Simulation summary

We ran MACE-MPA-0 (machine-learned potential) on Sr4Al5La (P4/mmm) (remark: without LO-TO splitting) and found that its highest zone-center phonon frequency is 183 cm-1. We ran r2SCAN on Pr3Al4Si6 (P-3m1) (remark: without LO-TO splitting) and found that its highest zone-center phonon frequency is 383 cm-1. When MgAl4O7 (C2/c) is calculated with r2SCAN (remark: without LO-TO splitting), the highest zone-center phonon frequency is 924 cm-1. When BaGaPaO5 (C2/c) is calculated with r2SCAN (remark: has imaginary modes; without LO-TO splitting), the highest zone-center phonon frequency is 784 cm-1. When In3Al2P2Sb3 (R3m) is calculated with PET-OMat-S (machine-learned potential) (remark: without LO-TO splitting), the highest zone-center phonon frequency is 414 cm-1. We ran SevenNet-l3i5 (machine-learned potential) on MgScCu4 (F-43m) (-2% axial strain in the [111] direction) (remark: without LO-TO splitting) and found that its highest zone-center phonon frequency is 311 cm-1. When hexagonal chromium disilicide is calculated with PBEsol (remark: without LO-TO splitting), the highest zone-center phonon frequency is 483 cm-1. Experimentally, it has a highest zone-centre phonon of 456 cm⁻¹ (single crystal, 295 K, circularly polarised Raman). When Cu7Sn3 (C2/m) is calculated with MACE-MPA-0 (machine-learned potential) (remark: without LO-TO splitting), the highest zone-center phonon frequency is 182 cm-1.